Cs5IrO6 in C2/m was studied in r2SCAN meta-GGA, where its formation energy relative to the convex hull equals 17 meV atom⁻¹, its atomization energy per atom equals 3.57 eV/atom, its density of states at the Fermi level equals 0.45 per eV per atom, its bare Sommerfeld coefficient equals 12.7 mJ/(mol K²), its ρ equals 6.00 g cm⁻³ and its formation energy E_f calculated with spin–orbit coupling (SOC) equals -1.285 eV/atom.

Within PBEsol+DMFT, Ir4Ni in C2/m (under 8 GPa) is found to have an electronic specific-heat coefficient γ of 14.570 mJ/(mol K²).

Within PBEsol+DMFT, HfTiInN in P-3m1 is found to have an electronic specific-heat coefficient γ of 4.764 mJ/(mol K²).

MgZnS2 in Pmn21 was studied in r2SCAN meta-GGA, where its heat capacity at 50 K and constant volume equals 20.4 J/(mol K), its heat capacity at 100 K and constant volume equals 47.2 J/(mol K), its heat capacity at 200 K and constant volume equals 78.0 J/(mol K), its heat capacity at 298 K and constant volume equals 88.8 J/(mol K), its heat capacity at 600 K and constant volume equals 96.8 J/(mol K) and its heat capacity at 1000 K and constant volume equals 98.8 J/(mol K).

Within r2SCAN+rVV10, Nb2PdSe2S4 in C2/m is found to have a formation energy relative to the convex hull of 0.0 meV atom⁻¹, an atomization energy per atom of 4.89 eV/atom, a density of states at the Fermi level of 0.16 per eV per atom, a bare Sommerfeld coefficient of 3.42 mJ/(mol K²) and a ρ of 5.25 g cm⁻³.

Within r2SCAN meta-GGA, La3NiGa3Sn2 in P-62m is found to have a formation energy relative to the convex hull of 121 meV atom⁻¹, an atomization energy per atom of 4.16 eV/atom, a density of states at the Fermi level of 0.59 per eV per atom, a bare Sommerfeld coefficient of 12.51 mJ/(mol K²), a ρ of 6.92 g cm⁻³ and a formation energy E_f calculated with spin–orbit coupling (SOC) of -0.667 eV/atom.

Within r2SCAN+rVV10, C14H16AuS6 in P-1 is found to have a formation energy relative to the convex hull of 110 meV atom⁻¹, an atomization energy per atom of 4.56 eV/atom, a density of states at the Fermi level of 0.06 per eV per atom, a bare Sommerfeld coefficient of 5.2 mJ/(mol K²), a ρ of 2.30 g cm⁻³ and a formation energy E_f calculated with spin–orbit coupling (SOC) of -0.036 eV/atom.

LaNi2P2 in I4/mmm (biaxially strained by -1% in the (001) plane) was studied in PBEsol+DMFT, where its electronic specific-heat coefficient γ equals 6.950 mJ/(mol K²). Experiment gives LaNi2P2 (I4/mmm) a Sommerfeld coefficient of 7.4 mJ/(mol K²) (at low temperatures, from the heat capacity, on a polycrystal).

Within r2SCAN, harmonic, Ag3SiO4 in R3c is found to have a r2SCAN first phonon gap ω_top/ω_bottom (no gap = 1) of 1.15, a zero-point energy EZP from r2SCAN phonons of 58.2 meV atom⁻¹ and a vib. entropy (298 K, r2SCAN) of 223.2 J/(mol K).

Within PBEsol+DMFT, Zr2IrNiGe4 in Pm is found to have an electronic specific-heat coefficient γ of 6.176 mJ/(mol K²).

Within PBEsol+DMFT, LiNi2AsP in Cmcm is found to have an electronic specific-heat coefficient γ of 7.405 mJ/(mol K²).

Within r2SCAN+rVV10, amorphous In–Te–Se (8 at.% In, 20 at.% Te and 72 at.% Se) (remark: a learned potential made the glass) is found to have a lattice vibrational entropy at 300 K of 5.51 k_B per atom and a zero-point energy of 22.0 meV atom⁻¹.

MgSnSe2 in R-3m was studied in r2SCAN meta-GGA, where its lowest Γ-point phonon frequency excluding acoustic modes (imaginary reported as negative) equals 51.97 1/cm, its average linear CTE at 300 K equals 24.25 ppm/°C, its CTE perpendicular to c at 300 K equals 21.37 ppm/°C, its αc at 300 K equals 30.02 ppm/°C, its mean Gruneisen parameter ⟨γ⟩ (300 K) equals 2.610 and its Cp at 300 K equals 102.16 J/(mol K).

AlB2-type niobium diboride in P6/mmm was studied in PBEsol with the coupling to phonons, where its Sommerfeld coefficient equals 4.06 mJ/(mol K²). In experiments on NbB2 (P6/mmm), the Sommerfeld coefficient is 2.331 mJ/(mol K²).

Within PET-MAD, harmonic, at constant volume, on a structure that the potential relaxed and DFT didn't, Ir3Pt2P2 in Cmcm is found to have a constant-volume heat capacity CV at 298 K (MLIP, harmonic approximation) of 160.3 J/(mol K).

Ba5Dy8Zn4O21 in I4/m was studied in r2SCAN meta-GGA, where its heat capacity at 50 K and constant volume equals 175 J/(mol K), its heat capacity at 100 K and constant volume equals 407 J/(mol K), its heat capacity at 200 K and constant volume equals 684 J/(mol K), its heat capacity at 298 K and constant volume equals 802 J/(mol K), its heat capacity at 600 K and constant volume equals 904 J/(mol K) and its heat capacity at 1000 K and constant volume equals 931 J/(mol K).

Within r2SCAN meta-GGA, Zr–Ti–B glass (77 at.% Zr, 16 at.% Ti and 7 at.% B) (remark: a learned potential made the glass; some cells are partly ordered) is found to have a lattice vibrational entropy at 300 K of 4.43 k_B per atom and a zero-point energy of 29.5 meV atom⁻¹.

Zr3TiO in Pm-3m was studied in PBEsol+DMFT, where its electronic specific-heat coefficient γ equals 11.155 mJ/(mol K²).

Within r2SCAN meta-GGA, ZrIrZn11 in C2/m is found to have a formation energy relative to the convex hull of 58 meV atom⁻¹, an atomization energy per atom of 2.44 eV/atom, a density of states at the Fermi level of 0.29 per eV per atom, a bare Sommerfeld coefficient of 8.8 mJ/(mol K²), a ρ of 8.71 g cm⁻³ and a formation energy E_f calculated with spin–orbit coupling (SOC) of -0.203 eV/atom.

Bi2AlCrO6 in R3 was studied in r2SCAN+U, where its heat capacity at 50 K and constant volume equals 36 J/(mol K), its heat capacity at 100 K and constant volume equals 79 J/(mol K), its heat capacity at 200 K and constant volume equals 154 J/(mol K), its heat capacity at 298 K and constant volume equals 194 J/(mol K), its heat capacity at 600 K and constant volume equals 233 J/(mol K) and its heat capacity at 1000 K and constant volume equals 243 J/(mol K).

La3Ni2N6 in I4/mmm was studied in PBEsol+DMFT, where its electronic specific-heat coefficient γ equals 9.64 mJ/(mol K²).

RhPdZn6 in P4/mmm was studied in r2SCAN meta-GGA, where its formation energy relative to the convex hull equals 28 meV atom⁻¹, its atomization energy per atom equals 2.65 eV/atom, its density of states at the Fermi level equals 0.35 per eV per atom, its bare Sommerfeld coefficient equals 6.64 mJ/(mol K²) and its ρ equals 9.14 g cm⁻³.

Ca8PdAg2 in Cm was studied in r2SCAN meta-GGA, where its formation energy relative to the convex hull equals 77 meV atom⁻¹, its atomization energy per atom equals 2.62 eV/atom, its density of states at the Fermi level equals 0.70 per eV per atom, its bare Sommerfeld coefficient equals 18.0 mJ/(mol K²) and its ρ equals 2.91 g cm⁻³.

Y6Ni13Al4 in Im-3m was studied in r2SCAN meta-GGA, where its formation energy relative to the convex hull equals 9 meV atom⁻¹, its atomization energy per atom equals 4.84 eV/atom, its density of states at the Fermi level equals 0.35 per eV per atom, its bare Sommerfeld coefficient equals 18.9 mJ/(mol K²) and its ρ equals 6.54 g cm⁻³.

Within r2SCAN meta-GGA, Ca4InSi in C2/c is found to have a formation energy relative to the convex hull of 56 meV atom⁻¹, an atomization energy per atom of 3.02 eV/atom, a density of states at the Fermi level of 0.17 per eV per atom, a bare Sommerfeld coefficient of 2.34 mJ/(mol K²) and a ρ of 2.71 g cm⁻³.

Within PBEsol+DMFT, Co3PtNi3 in P63/m is found to have an electronic specific-heat coefficient γ of 126.98 mJ/(mol K²).

rutile niobium dioxide (NbO2) was studied in PBEsol+DMFT, where its electronic specific-heat coefficient γ equals 4.182 mJ/(mol K²).

Within r2SCAN meta-GGA, Hf2C in P-3m1 is found to have a formation energy relative to the convex hull of 47 meV atom⁻¹, an atomization energy per atom of 7.51 eV/atom, a density of states at the Fermi level of 0.57 per eV per atom, a bare Sommerfeld coefficient of 4.05 mJ/(mol K²), a ρ of 12.41 g cm⁻³ and a formation energy E_f calculated with spin–orbit coupling (SOC) of -0.731 eV/atom.

BaRuIn4 in Pmma was studied in r2SCAN meta-GGA, where its formation energy relative to the convex hull equals 81 meV atom⁻¹, its atomization energy per atom equals 3.34 eV/atom, its density of states at the Fermi level equals 0.59 per eV per atom, its bare Sommerfeld coefficient equals 8.28 mJ/(mol K²) and its ρ equals 7.47 g cm⁻³.

Within r2SCAN meta-GGA, Ag8AuZn2 in C2/m is found to have a formation energy relative to the convex hull of 21 meV atom⁻¹, an atomization energy per atom of 2.70 eV/atom, a density of states at the Fermi level of 0.25 per eV per atom, a bare Sommerfeld coefficient of 6.4 mJ/(mol K²), a ρ of 10.75 g cm⁻³ and a formation energy E_f calculated with spin–orbit coupling (SOC) of -0.038 eV/atom.

Ta2GaC MAX phase in P63/mmc was studied in r2SCAN meta-GGA, where its heat capacity at 50 K and constant volume equals 22.8 J/(mol K), its heat capacity at 100 K and constant volume equals 51.6 J/(mol K), its heat capacity at 200 K and constant volume equals 72.8 J/(mol K), its heat capacity at 298 K and constant volume equals 83.2 J/(mol K), its heat capacity at 600 K and constant volume equals 94.4 J/(mol K) and its heat capacity at 1000 K and constant volume equals 97.6 J/(mol K).

AgSb5O13 in Cmcm was studied in r2SCAN meta-GGA, where its heat capacity at 50 K and constant volume equals 59 J/(mol K), its heat capacity at 100 K and constant volume equals 146 J/(mol K), its heat capacity at 200 K and constant volume equals 274 J/(mol K), its heat capacity at 298 K and constant volume equals 350 J/(mol K), its heat capacity at 600 K and constant volume equals 433 J/(mol K) and its heat capacity at 1000 K and constant volume equals 458 J/(mol K).